compound & space group & system & functional & remark & result & expt. \\
\hline
TlMgGaF6 (thallium magnesium gallium fluoride) & Imma & - & r2SCAN & - & formation energy relative to the convex hull 0.0 meV atom⁻¹; atomization energy per atom 4.36 eV atom⁻¹; crystallographic density D_x 5.21 g/cm3; ΔH_f (incl. SOC) -3.013 eV atom⁻¹ & - \\
Sm2US5 (samarium uranium sulfide) & Pnma & at 600 K & r2SCAN & - & cubic force at classical thermal amplitudes (% of harmonic) 24; % of heat-carrying phonon scattering from 4ph processes 6; percentage of lattice thermal conductivity from wave-like tunnelling 24 & - \\
Ca4LaO(BO3)3 & Cm & - & HSE06 & - & unit-cell parameter a 8.155 Å; lattice parameter b 16.077 Å; c 3.634 Å; lattice angle β 101.47 deg & a = 8.168, b = 16.081, c = 3.63 Å (X-ray diffraction, on the paper's own axes) \\
CrVZrN3 (chromium vanadium zirconium nitride) & P3m1 & - & LDA & - & c13 213.3 GPa; c33 441.9 GPa; c44 198.2 GPa; largest on-site spin moment 1.733 Bohr magnetons; MAE (positive for easy axis) -0.006 meV atom⁻¹; magneto-crystalline anisotropy energy (MAE) per volume (positive values favour an easy axis) -0.097 MJ/m³ & - \\
BiRuTaO7 (bismuth ruthenium tantalum oxide) & P-1 & - & r2SCAN+rVV10 & - & crystallographic density D_x 7.94 g/cm3; E_hull (compound itself excluded from the hull) 98 meV atom⁻¹; atomization energy per atom 5.52 eV atom⁻¹ & - \\
W2OF8 & C2/m & - & rVV10 & without LO-TO splitting & highest phonon wavenumber at q = 0 (without LO–TO splitting) 802 cm⁻¹ & - \\
CrTiVO6 (chromium titanium vanadium oxide) & P4_2nm & - & r2SCAN+U & - & energy separation between the spin-up and spin-down valence band maxima 0.63 eV; E_CBM(opposite spin) − E_CBM 0.36 eV & - \\
Li2Cr3SbO8 & P6_3mc & - & r2SCAN+U & - & highest magnetic moment on any atom 2.40 Bohr magnetons; spontaneous magnetization 0.00 T; lowest energy among non-FM spin configurations, referenced to FM -22 meV per magnetic atom & - \\
cubic perovskite SrGeO3 & - & - & HSE06 & - & computed energy band gap 2.01 eV & band gap = 2.7 eV (cubic perovskite) \\
Ge4Se3S & Pm & - & rVV10 & - & formation enthalpy -0.30 eV atom⁻¹ & - \\
Cs4OCl2 & C2/m & - & r2SCAN+rVV10 & - & formation energy relative to the convex hull 29 meV atom⁻¹; atomization energy per atom 3.06 eV atom⁻¹; crystallographic density D_x 4.24 g/cm3 & - \\
PbCuHgO4 (lead copper mercury oxide) & Imma & - & r2SCAN+U & - & Pb 6s contribution to N(E_F) in states per eV per Pb atom 0.00; Pb 6p contribution to N(E_F) in states per eV per Pb atom 0.00; Cu 3d contribution to N(E_F) in states per eV per Cu atom 0.016; Hg 5d contribution to N(E_F) in states per eV per Hg atom 0.003; O 2p contribution to N(E_F) in states per eV per O atom 0.016 & - \\
Au-Ga-Sn compound Au4Ga3Sn3 & P3m1 & - & r2SCAN & - & ε″ (interband, 0.5 eV) 101; ε″ (interband, 0.75 eV) 55; ε″ (interband, 1 eV) 40; ε″ (interband, 1.25 eV) 43; ε″ (interband, 1.5 eV) 48; ε″ (interband, 2 eV) 29 & - \\
LaAl & Cmcm & (100) surface, ending in La over 2 Al & r2SCAN & - & La surface-atom displacement along the outward normal, referenced to the slab center -0.09 Å & - \\
Ta-In compound Ta2In & I4/mmm & on the lattice of V2In & PBEsol & - & softest optical mode frequency at q = 0 (negative if unstable) 184.8 cm⁻¹ & - \\
MoB2O6 & C2 & - & r2SCAN & - & computed direct band gap 2.37 eV & - \\